Formula & Symmetry & System & Method & Remark & Result \\
\hline
rhombohedral Cr1 Hf3 Se8 & R$\bar{3}$m & - & r²SCAN+rVV10 & - & single-layer total magnetization 2.78 μB per formula unit; overall nucleus-to-nucleus thickness of the 2D sheet 3.23 Å; lattice strain on going from bulk to free-standing monolayer -0.5 %; basal spacing of the crystal 6.29 Å; minimum interlayer atom–atom distance 3.77 Å \\
rhombohedral La6 Pd1 Rh2 Ru1 & R3 & - & r2SCAN & - & ε$_2$ at 0.5 eV excluding the intraband (Drude) term 46; ε$_2$ at 0.75 eV excluding the intraband (Drude) term 33; ε$_2$ at 1 eV excluding the intraband (Drude) term 31; ε$_2$ at 1.25 eV excluding the intraband (Drude) term 29; ε$_2$ at 1.5 eV excluding the intraband (Drude) term 25; ε$_2$ at 2 eV excluding the intraband (Drude) term 19 \\
Fe3B7O13I & R3c & - & r²SCAN+U & - & magnetic moment per atom 0.00 μB/atom \\
alpha-ZnP$_2$O$_6$ & C2/c & electron carriers & r²SCAN with spin–orbit coupling & - & peak thermoelectric power factor per relaxation time at 300 K 2.9 ×10¹⁰ W/(m K² s); peak thermoelectric power factor per relaxation time at 600 K 7.9 ×10¹⁰ W/(m K² s); peak thermoelectric power factor per relaxation time at 900 K 14 ×10¹⁰ W/(m K² s) \\
olivine-type Mg$_2$SiS$_4$ & - & F replacing S (F$_{S}$), direct coordinates 0.41 0.25 0.26, Wyckoff symbol 4c & r²SCAN with HSE06 band edges & - & ZPL energy for hole capture by the -1 charge state 2.56 eV; reorganisation energy λ for hole capture by a centre of charge -1 0.88 eV; average phonon energy for hole capture in charge state -1 42 meV; lower limit of the Huang-Rhys parameter for hole capture at q = -1 21.1; classical hole capture barrier from the configuration coordinate diagram (initial charge -1) 0.79 eV; photoluminescence peak energy for radiative recombination of a valence-band hole with the defect in charge state -1 1.68 eV \\
orthorhombic Ba2 Se3 Zn1 & Pnma & (100)-oriented surface, terminated by half a plane of Ba, with Se beneath, from the bulk band edges & r²SCAN+rVV10 & - & surface IP 4.64 eV \\
cubic In$_2$O$_3$ & - & C–Ga defect pair (C$_{O}$–Ga$_{In}$) & PBE0 & - & trap level E$_t$ − E$_v$ (4+/3+) 2.55 eV; trap level E$_t$ − E$_v$ (3+/2+) 2.66 eV \\
R-3m TlBiTe2(0001) on R-3c Al2O3(01-12), fit 3 & - & - & r²SCAN+rVV10 with HSE06 band edges & - & valence band step from the substrate to the film 3.47 eV; conduction band step from the substrate to the film -4.53 eV \\
ScTaO4 & P21/c & electrons & HSE06 with spin–orbit coupling & - & peak thermoelectric power factor per relaxation time at 300 K 8.8 ×10¹⁰ W/(m K² s); peak thermoelectric power factor per relaxation time at 600 K 21 ×10¹⁰ W/(m K² s); peak thermoelectric power factor per relaxation time at 900 K 32 ×10¹⁰ W/(m K² s) \\
orthorhombic Ga1 In2 N6 Sc3 & Amm2 & - & HSE06 & - & theoretical density 6.258 g cm⁻³; average nearest-neighbor distance 2.172 Å; a 4.522 Å; lattice parameter b 4.526 Å; lattice parameter c 13.44 Å; Ga-site bond length averaged over the 6 nearest neighbours 2.214 Å \\
TiP-type ZrAs & P6$_3$/mmc & - & r2SCAN & - & Re ε$_r$ at 633 nm wavelength -2.9; optical dielectric constant (imaginary part, 633 nm) 16 \\
tetragonal Ba1 Mn4 P4 Y1 & P4/mmm & - & r2SCAN & - & shortest Mn–P bond length 2.38 Å; shortest Y–P bond length 3.08 Å; shortest Ba–P bond length 3.38 Å \\
monoclinic Ba2 O6 Y1 Zr1 & C2/m & (001) in-plane biaxial strain of +2.4% & MACE-MPA-0 (machine-learned potential) & - & minimum optical phonon frequency ω$_{min}$ at the Γ point (imaginary modes negative) 23.97 cm^-1 \\
tetragonal In1 Mg1 Rh2 & P4/mmm & neutral In-on-Mg antisite (In$_{Mg}$), 32-atom host supercell, chemical potentials taken from the elemental phases & PBEsol & - & E$_{form}$ -0.06 eV \\
cubic Er3 Ni6 Si2 & Im$\bar{3}$m & - & r2SCAN & - & Ni-site V$_{zz}$ 1.98 ×10²¹ V/m²; nickel electric field gradient (EFG) asymmetry parameter 0.42; unsigned quadrupole coupling constant (QCC) of Ni 7.76 MHz; highest ν$_{NQR}$(Ni) 3.99 MHz; Si-site V$_{zz}$ -0.18 ×10²¹ V/m²; silicon electric field gradient (EFG) asymmetry parameter 0.00 \\
LaMgBePN4 & P1 & - & an estimate of Ce³⁺'s light (r²SCAN+U ΔSCF and a learned potential's force constants, scaled to measurement) & - & estimated Ce³⁺ 5d–4f photoluminescence (PL) energy 1.84 eV \\
monoclinic Pt2 Sc3 Si4 & C2/m & - & r2SCAN & - & ε$_2$ at 0.5 eV excluding the intraband (Drude) term 68; ε$_2$ at 0.75 eV excluding the intraband (Drude) term 45; ε$_2$ at 1 eV excluding the intraband (Drude) term 30; ε$_2$ at 1.25 eV excluding the intraband (Drude) term 24; ε$_2$ at 1.5 eV excluding the intraband (Drude) term 23; ε$_2$ at 2 eV excluding the intraband (Drude) term 22 \\
monoclinic As2 Cl1 O10 Pr5 & C2/m & - & r2SCAN & 4f levels left out & energy above the convex hull 0.0 meV atom⁻¹; theoretical density 5.90 g cm⁻³ \\
AuCl & I41/amd & - & r²SCAN with spin–orbit coupling & - & intrinsic a-axis thermopower at 900 K -675 uV/K; thermopower S (undoped, c direction, 900 K) -226 uV/K \\
tetragonal Ba1 Co8 P4 & I4/m & - & r2SCAN & - & C11 262 GPa; C12 99.8 GPa; C13 98.6 GPa; C33 247 GPa; C44 103 GPa; C66 56.6 GPa \\
CuMn4GaSe8 & I-4m2 & neutral Mn vacancy, 28-atom cell & r2SCAN & - & density of states N(E) averaged over approximately E$_F$ ± 0.4 eV 0.384 states/eV per atom; DOS spin polarization near E$_F$ 84.46 %; total spin magnetic moment of the cell 24.99 Bohr magnetons; largest atomic spin magnetic moment 4.103 Bohr magnetons \\
orthorhombic C1 Fe1 P1 Ru1 Sc1 & Cmc2$_1$ & - & r2SCAN & - & E$_f$ -0.64 eV per atom \\
orthorhombic Au1 Rb1 Se3 U1 & Cmcm & - & r²SCAN+rVV10 & - & theoretical density 7.48 g cm⁻³ \\
tetragonal Cl1 Gd1 O4 Sb2 & P4/mmm & - & r2SCAN & - & VB1–VB2 splitting in the spin channel of the VBM 0.00 eV \\